As measured, CrN (Fm-3m) has a volume of 8.92 Å³/atom (diffraction). When CrN (space group P63/mmc) is calculated with MACE-MPA-0 (machine-learned potential), the volume is 8.1 Å³ per atom. When Sc6AlSn (space group P4/mmm) is calculated with BEEF-vdW, the density of states within about 0.2 eV of the Fermi level is 1.751 states/eV per atom. We ran HSE06 with spin-orbit coupling where it matters, at 300 K on MgBe4Se2S3 (space group C2) and found that its density-of-states mass of the holes in HSE06 is 0.88 mₑ. When Ba3Y2O6 (space group I4/mmm) is calculated with r2SCAN with HSE06 band edges, the p type limit above valence band is 0.80 eV and the n type limit below conduction band is 0.35 eV. We ran DFT (LDA) on TaCo (space group Immm) and found that its density of states within about 0.2 eV of the Fermi level is 0.866 states/eV per atom. When CaPdIn4 (space group Cmcm) is calculated with DFT (r2SCAN), the resistivity rise at 300 K is 0.34 % per K, the resistivity at 77 K is 3.3 μΩ cm, the resistivity of 8nm wire along best of three axes at 300 K is 27 μΩ cm, the current weighted mean free path at 300 K is 11 nm, the Drude lifetime at 300 K is 11 fs and the electronic thermal conductivity by Wiedemann Franz at 300 K is 46 W/(m K). We ran DFT (r2SCAN) on PdAu3Ga2 (space group C2/m) and found that its resistivity times mean free path along worst axis is 17.9 ×10⁻¹⁶ Ω m². We ran r2SCAN+U on K3Mg2MnF9 (space group P-3m1) and found that its mean Bader charge (K) is 0.89 e, its mean Bader charge (Mg) is 1.79 e, its mean Bader charge (Mn) is 1.64 e and its mean Bader charge (F) is -0.88 e. When Y2NiAl8 (space group P4/mmm) is calculated with DFT (r2SCAN), the field gradient Vzz (Y) is 0.52 ×10²¹ V/m² and the field gradient's asymmetry (Y) is 0.00. We ran r2SCAN with spin–orbit coupling on n-type conduction in Zn2TiF8 (space group C2/m) (remark: The electrons are so heavy that they may hop rather than move in bands, which the calculation assumes) and found that its Seebeck coefficient at 300 K (doping 1e+18 per cm³) is -718 μV/K, its Seebeck coefficient at 300 K (doping 1e+19 per cm³) is -520 μV/K, its Seebeck coefficient at 300 K (doping 1e+20 per cm³) is -324 μV/K and its Seebeck coefficient at 300 K (doping 1e+21 per cm³) is -145 μV/K. We ran DFT (r2SCAN) on thio-LISICON Li4GeS4 and found that its formation energy is -1.21 eV per atom. When Mo5Si3 (I4/mcm) is measured, the volume is 14.17 Å³/atom (diffraction). We ran LAK on T1-Mo5Si3 and found that its volume is 14.6 Å³ per atom.